{"compound": "Cd₃HgSTe₃", "space_group": "P3m1, #156", "method": "r2SCAN", "lattice constant a [Å]": 4.524, "lattice constant c [Å]": 14.77, "density [g/cm³]": 6.042, "mean distance to the nearest neighbour [Å]": 2.728}
{"compound": "HfRhGe", "space_group": "Pnma, #62", "method": "r2SCAN", "lattice constant a [Å]": 6.547, "lattice constant b [Å]": 3.965, "lattice constant c [Å]": 7.557, "density [g/cm³]": 11.99, "mean distance to the nearest neighbour [Å]": 2.590}
{"compound": "Ga₈As₇Sb", "space_group": "Pm, #6", "system": "point defect Zn_Ga (site 3 of 8), substitution level 1/16", "method": "r2SCAN", "lattice constant a [Å]": 9.663, "lattice constant b [Å]": 4.002, "lattice constant c [Å]": 9.681, "mean distance from the doped site to its 4 nearest neighbours [Å]": 2.442, "change in volume per atom [%]": -0.372}
{"compound": "VP4", "space_group": "C2/c", "system": "+1% biaxial strain in the (100) plane", "method": "r2SCAN", "lattice constant a [Å]": 5.229, "lattice constant b [Å]": 11.06, "lattice constant c [Å]": 5.900, "density [g/cm³]": 3.643, "mean distance to the nearest neighbour [Å]": 2.235, "shortest distance from V to its first shell of neighbours [Å]": 2.349, "experimental value": "VP4 (C2/c): a = 5.259, b = 10.997, c = 5.879 Å (structure refinement, on the paper's own axes)"}
{"compound": "Ti2AlC", "space_group": "R3m", "method": "r2SCAN", "lattice constant a [Å]": 3.049, "lattice constant c [Å]": 20.67, "density [g/cm³]": 4.035, "mean distance to the nearest neighbour [Å]": 2.297, "experimental value": "Ti2AlC (211 MAX phase, P63/mmc): density 4.1 g/cm³"}
{"compound": "CsCl-type AuMg", "method": "r2SCAN", "lattice constant a [Å]": 3.271, "density [g/cm³]": 10.50, "mean distance to the nearest neighbour [Å]": 2.833, "shortest distance from Au to its first shell of neighbours [Å]": 2.833, "longest distance from Au to its first shell of neighbours [Å]": 2.833, "experimental value": "a = 3.266 Å (CsCl type (B2))"}
{"compound": "Mg₂YAu", "space_group": "F4̄3m, #216", "method": "r2SCAN", "lattice constant a [Å]": 6.984}
{"compound": "Ag2ZnSnS4", "space_group": "I-4", "system": "at 4 GPa", "method": "HSE06", "lattice constant a [Å]": 5.737, "lattice constant c [Å]": 10.66, "density [g/cm³]": 4.998, "mean distance to the nearest neighbour [Å]": 2.370, "shortest distance from Sn to its first shell of neighbours [Å]": 2.383, "longest distance from Sn to its first shell of neighbours [Å]": 2.383, "experimental value": "Ag2ZnSnS4 (pirquitasite, I-4) at ambient pressure: a = 5.786, c = 10.829 Å (natural mineral), density 4.822 g/cm³ (calculated from X-ray cell, X-ray diffraction)"}
{"compound": "YCu₂Al₃", "space_group": "P6/mmm, #191", "method": "r2SCAN", "lattice constant a [Å]": 5.319, "lattice constant c [Å]": 4.022}
{"compound": "LaCu₄In", "space_group": "F4̄3m, #216", "method": "r2SCAN", "lattice constant a [Å]": 7.361, "density [g/cm³]": 8.458, "mean distance to the nearest neighbour [Å]": 2.730}
{"compound": "CoNiAgIr", "space_group": "Pmm2, #25", "system": "uniaxial strain ε = -0.5% along [010]", "method": "r2SCAN", "lattice constant a [Å]": 2.714, "lattice constant b [Å]": 4.195, "lattice constant c [Å]": 4.802, "density [g/cm³]": 12.69, "mean distance to the nearest neighbour [Å]": 2.546, "shortest distance from Ni to its first shell of neighbours [Å]": 2.476}
{"compound": "RhAu₂Zn₃", "space_group": "P4/mmm, #123", "method": "r2SCAN", "lattice constant a [Å]": 2.999, "lattice constant c [Å]": 9.899, "density [g/cm³]": 12.92, "mean distance to the nearest neighbour [Å]": 2.659, "mean distance from Au to its 14 nearest neighbours [Å]": 2.906}
{"compound": "ZnSnAsP", "space_group": "I2₁2₁2₁, #24", "system": "uniaxial strain ε = +1.2% along [100]", "method": "HSE06", "lattice constant a [Å]": 5.823, "lattice constant b [Å]": 5.758, "lattice constant c [Å]": 11.52, "density [g/cm³]": 4.986, "mean distance to the nearest neighbour [Å]": 2.458, "shortest distance from P to its first shell of neighbours [Å]": 2.408}